{"compound": "ThCr2Si2-type BaRh₂As₂", "space_group": "I4/mmm", "method": "DFT (r2SCAN)", "highest phonon frequency ω_max [cm-1]": 258, "⟨ω_ph⟩ [cm-1]": 147, "Debye temperature from the mean phonon frequency [K]": 283, "maximum phonon gap [cm-1]": 48, "E_ZPE [meV per atom]": 27.4, "specific heat at constant volume at 298 K [J/g·K]": 0.241}
{"compound": "Ti2NbAl", "space_group": "P4/mmm", "method": "MACE-MPA-0 (machine-learned potential)", "modulus of rigidity (Hill average) [GPa]": 46.64, "E_VRH [GPa]": 124.2, "elastic modulus C11 [GPa]": 148.9, "elastic modulus C12 [GPa]": 124.3, "elastic modulus C13 [GPa]": 85.01, "elastic modulus C33 [GPa]": 216.3}
{"compound": "Ti₃Ga₂Al₃", "space_group": "Pmmm", "method": "DFT (r2SCAN)", "stiffness matrix element C44 [GPa]": 102, "stiffness matrix element C55 [GPa]": 84.4, "stiffness matrix element C66 [GPa]": 106}
{"compound": "SrSiO3", "space_group": "Pm-3m", "system": "Nb substituting for Si, 12.5% Nb", "method": "DFT (r2SCAN)", "total magnetization of the cell [Bohr magnetons]": 1}
{"compound": "Ba₂SnPb₃O₆", "space_group": "P1", "method": "DFT (r2SCAN)", "volume per atom [Å³ per atom]": 21.7}
{"compound": "YInTe2", "space_group": "P63/mmc", "method": "r2SCAN+rVV10", "volume per atom [Å³ per atom]": 33.4}
{"compound": "TiTe2", "space_group": "Fd-3m", "method": "mBEEF", "volume per atom [Å³ per atom]": 28.9, "experiment": "TiTe2 (P-3m1): volume 26.76 Å³/atom (diffraction)"}
{"compound": "Mn₂Pd₉Bi", "space_group": "P4/mmm", "method": "DFT (r2SCAN)", "normalized volume derivative of the magnetic moment, (V/M)(dM/dV)": 0.32, "K [GPa]": 154}
{"compound": "BaPd₅Ag₇", "space_group": "Imm2", "method": "DFT (r2SCAN)", "principal component of the electric field gradient at the barium site [×10²¹ V/m²]": 0.32, "asymmetry parameter η of the Ba EFG tensor": 0.76, "magnitude of C_Q(Ba) [MHz]": 1.82, "highest nuclear quadrupole resonance frequency of barium [MHz]": 0.995}
{"compound": "LuHfSbO₆", "space_group": "P312", "method": "DFT-PBEsol", "low-frequency dielectric constant": 16.7}
{"compound": "BeCdGe2As4", "space_group": "I-4", "method": "r2SCAN with spin–orbit coupling", "remark": "The undoped crystal's own electrons and holes change the coefficient by 10 μV/K or more up to 10¹⁸ per cm³ at 600 K and up to 10¹⁹ at 900 K, and the second set's often at heavier doping and lower temperature too. Those values hang on the gap, and on giving electrons and holes the same relaxation time. r2SCAN usually makes a gap too narrow. HSE06 gives these bands a gap of 0.91 eV", "intrinsic thermopower at room temperature with a scattering rate proportional to the density of states [μV K⁻¹]": 25, "intrinsic thermopower at 600 K with a scattering rate proportional to the density of states [μV K⁻¹]": -218, "intrinsic thermopower at 900 K with a scattering rate proportional to the density of states [μV K⁻¹]": -203}
{"compound": "Hg7InS6Cl5", "space_group": "P-1", "method": "revPBE", "remark": "it relaxed far from the starting structure", "lattice constant a [Å]": 8.117, "lattice parameter b [Å]": 11.817, "lattice constant c [Å]": 14.754, "α [deg]": 112.67, "β angle [deg]": 110.01, "unit-cell parameter γ [deg]": 86.14}
{"compound": "Sr₂PN", "space_group": "Cm", "method": "hybrid DFT (HSE06)", "computed band-gap energy [eV]": 0.00}
{"compound": "(C₈H₁₂N₂)(C₂H₂O₄)", "space_group": "P1̄", "method": "r2SCAN+rVV10", "m_e* along b [m_0]": 2.7, "electron effective mass at 3° from the a axis [m_0]": 3.9}
{"compound": "CaZnMg₂O₄", "space_group": "Pmm2", "method": "r2SCAN+D3(BJ)-ATM", "average high-frequency dielectric constant": 3.654, "polarization-averaged long-wavelength refractive index": 1.911}
{"compound": "BaCu₂GeSe₄", "space_group": "I222", "method": "r2SCAN+rVV10", "principal component of the electric field gradient at the selenium site [×10²¹ V/m²]": 29.5, "asymmetry parameter η of the Se EFG tensor": 0.53}
{"compound": "Pt₂VS₆", "space_group": "P1̄", "method": "r2SCAN+rVV10", "modulus of rigidity [GPa]": 22.9, "tensile modulus [GPa]": 58.4, "ν": 0.28, "volumetric mass density [g/cm³]": 6.02, "K [GPa]": 33.5, "universal anisotropy index A^U": 6.0}
{"compound": "Ba₂TiO₄(101̄)/NdN(100)", "method": "r2SCAN+rVV10", "work per unit area to separate the interface into two free surfaces [J/m²]": 1.12, "minimum interfacial distance [Å]": 2.19, "dipole-induced potential shift at the interface [eV]": -0.48}
{"compound": "interface of Al₀.₉₃₇₅Ga₀.₀₆₂₅As₀.₅P₀.₅ with GaAs grown on GaAs(001)", "method": "HSE06 with spin–orbit coupling", "conduction-band offset (GaAs minus Al₀.₉₃₇₅Ga₀.₀₆₂₅As₀.₅P₀.₅) [eV]": 0.096, "valence-band offset (Al₀.₉₃₇₅Ga₀.₀₆₂₅As₀.₅P₀.₅ minus GaAs) [eV]": -0.710, "computed band gap of Al₀.₉₃₇₅Ga₀.₀₆₂₅As₀.₅P₀.₅ [eV]": 1.918, "computed band gap of GaAs [eV]": 1.304}
{"compound": "barium cerium niobate", "space_group": "C2/m", "method": "r2SCAN+U", "magnetic polarization J [T]": 0.073}
{"compound": "La[B(OH)4](SO4)·H2O", "space_group": "P-1", "method": "r2SCAN+rVV10 shifted to the HSE06 gap", "RI (long-wavelength limit)": 1.58, "ion-clamped dielectric constant": 2.49, "RI at 589 nm": 1.59, "Δn(λ → ∞)": 0.031, "optical anisotropy Δn (589 nm)": 0.032, "Abbe's number": 87}
{"compound": "half-Heusler TaIrSn", "method": "r2SCAN shifted to the HSE06 gap", "RI (long-wavelength limit)": 3.91, "ion-clamped dielectric constant": 15.3, "RI at 589 nm": 4.71, "lowest photon energy with direct absorption coefficient α_dir ≥ 1 μm⁻¹ [eV]": 2.34, "computed absorption threshold measured from the band-gap energy [eV]": 0.73, "lowest photon energy with direct absorption coefficient α_dir ≥ 10 μm⁻¹ [eV]": 2.56}
{"compound": "In₂Al₃As₂Sb₃", "space_group": "R3m", "system": "-4.5% isotropic strain within the (0001) plane", "method": "SevenNet-0 (machine-learned potential)", "lowest Γ-point phonon frequency excluding acoustic modes (imaginary reported as negative) [cm-1]": 25.12}
{"compound": "Y₄O₄Se₃", "space_group": "Amm2", "method": "DFT (r2SCAN)", "B_0 [GPa]": 96}
{"compound": "LiMgInO₃", "space_group": "Imm2", "method": "DFT (r2SCAN)", "volume per atom [Å³ per atom]": 10.2}
{"compound": "GaSbTe", "space_group": "Pnma", "system": "temperature: 900, bands: hse06, carriers: holes, doping: 19", "method": "AMSET without the carriers' screening of phonons (r2SCAN's bands fitted to HSE06's, with spin-orbit coupling)", "AMSET-predicted Seebeck coefficient α at n_h = 10¹⁹ cm⁻³ and T = 900 K [μV K⁻¹]": 398, "maximum p-type power factor at 900 K from AMSET [μW/(cm K²)]": 6.7, "doping-optimised p-type AMSET power factor along the most favourable axis at 900 K [μW/(cm K²)]": 14.9, "p-type power factor anisotropy at 900 K (AMSET, best-axis peak over worst-axis value at the same doping)": 25.6, "p-type zT_max at 900 K for an assumed κ_lat": 0.52}
{"compound": "CdBe₂Se₃", "space_group": "Fdd2", "system": "T = 600 K", "method": "DFT (r2SCAN)", "lattice contribution to the thermal conductivity parallel to a [W/m-K]": 3.1, "b-axis lattice thermal conductivity [W/m-K]": 3.0, "phonon thermal conductivity parallel to c [W/m-K]": 3.0}
{"compound": "Mn₆O₅F₇", "space_group": "Amm2", "method": "r2SCAN+U", "B_0 [GPa]": 124}
{"compound": "Mg₂SnGeO₆", "space_group": "Amm2", "system": "(2+2) SL", "method": "hybrid DFT (HSE06)", "remark": "doubtful: the result may have an error that comes from the set-up or the analysis", "optical absorption threshold at 10 per micron [eV]": 5.381}
{"compound": "CuNi2O4", "space_group": "C2/c", "method": "r2SCAN+U", "B_0 [GPa]": 154}
{"compound": "Cd(0001) on VSi2(11−21) (C40 structure)", "method": "r2SCAN+rVV10", "reversible work per unit area to separate the interface into two free surfaces [J/m²]": 1.32, "work of adhesion (limited to the metal's work of cohesion) [J/m²]": 0.92, "contact angle (CA) [deg]": 0, "metal–substrate distance [Å]": 2.38}
{"compound": "CuNbTe₂", "space_group": "P2₁/m", "system": "(101̄) facet", "method": "DFT (r2SCAN)", "molecular NH₃ adsorption energy (DFT, r2SCAN) [eV]": -0.90}